First-principles data

r2SCAN+U run on Ag2MgNiF6 (Fm-3m) finished: electron effective mass for density of states calculations = 0.47 m_0, effective density of states at the conduction band edge at 300 K = 8.1e+18 cm⁻³, energy of the next same-spin conduction band above the lowest conduction band = 2.47 eV, m_h* = 5.3 m_0, hole DOS effective mass = 7.3 m_0, valence-band effective DOS at 300 K = 4.9e+20 cm⁻³
r2SCAN run on Mo2AlC MAX phase (P63/mmc) finished: magnitude of the Al quadrupole coupling constant = 14.2 MHz, highest Al NQR frequency = 4.25 MHz, zz component of the C electric-field-gradient tensor in its principal axis system = -0.09 ×10²¹ V/m², asymmetry parameter of the electric field gradient at C = 0.00
r2SCAN with spin–orbit coupling run on C5H8N2O3 (P2_1) finished: spin splitting of the valence band = 0.00 meV, spin-splitting energy ΔE (CB) = 0.00 meV
PET-MAD-S 1.6 (machine-learned potential) run on MoVN2 (P-6) finished: Voigt–Reuss–Hill shear modulus = 189.7 GPa, Young's modulus (Voigt–Reuss–Hill average) = 466.5 GPa, C11 = 522.0 GPa, C12 = 182.6 GPa, C13 = 126.1 GPa, C33 = 677.7 GPa
LDA run on rutile tungsten dioxide finished: V/N = 10.7 Å³ per atom [observed: WO2 (P21/c): volume = 11.09 Å³/atom (diffraction)]
r2SCAN+SOC run on Sc3P2Se (Immm) finished: V/N = 19.3 Å³ per atom
r2SCAN+rVV10 run on GdRhI (P-3m1) finished: shortest Rh–Rh bond length = 2.47 Å, shortest Gd–Rh distance = 3.02 Å, shortest Gd–I distance = 3.21 Å
PET-OMAD-S (machine-learned potential) run on Nb (Fddd), +0.75% biaxial strain in the (010) plane finished: softest optical mode frequency at q = 0 (negative if unstable) = 34.40 1/cm
r2SCAN run on Y3In (I4/mmm) finished: zz component of the In electric-field-gradient tensor in its principal axis system = 3.77 ×10²¹ V/m², asymmetry parameter of the electric field gradient at In = 0.00, magnitude of the In quadrupole coupling constant = 70.3 MHz, highest In NQR frequency = 11.7 MHz
PBEsol run on Zr3Ti3Ge2Si (P31m) finished: electronic DOS in a window of about ±0.4 eV centered on the Fermi energy = 0.733 states/eV per atom
r2SCAN+rVV10 with HSE06 band edges run on cubic LaP(100)/cubic Gd2O3(110) interface (remark: 4f levels left out) finished: VBO (LaP relative to Gd2O3) = 2.97 eV, CBO (LaP relative to Gd2O3) = -2.34 eV
r2SCAN run on BaIn (I4/mmm) finished: zz component of the In electric-field-gradient tensor in its principal axis system = 0.50 ×10²¹ V/m², asymmetry parameter of the electric field gradient at In = 0.32, magnitude of the In quadrupole coupling constant = 9.28 MHz, highest In NQR frequency = 1.53 MHz
r2SCAN run on Ti3VN4 (Pm-3m), (210) facet, terminated by VN (out of TiVN2) over Ti2N2 and, on the other side, terminated by TiN (out of TiVN2) over Ti2N2 finished: mean surface energy γ = 2.39 J/m2, mean direction-averaged surface stress (tensile positive) = 2.8 N/m
r2SCAN run on Cu3OF5 (P1) finished: N(E_F) = 0.096 per eV per atom
AMSET (r2SCAN's bands fitted to HSE06's, with spin-orbit coupling) run on gallium arsenate (I4_1md), temperature: 300, bands: hse06, carriers: electrons, doping: 19 finished: S (AMSET, n_e = 10¹⁹ cm⁻³, T = 300 K) = -114 uV/K, n-type PF_max at 300 K calculated with AMSET = 3.9 μW/(cm K²), maximum n-type power factor along the best axis at 300 K (AMSET) = 4.4 μW/(cm K²), ratio of the maximum n-type power factor along the best axis to the worst-axis power factor at the same carrier concentration (AMSET, 300 K) = 1.2, zT_max (n-type, 300 K, assumed κ_lat) = 0.11
r2SCAN run on PdAu2Ga3 (Pmc2_1) finished: Fermi-level density of states g(E_F) in the presence of SOC = 0.21 per eV per atom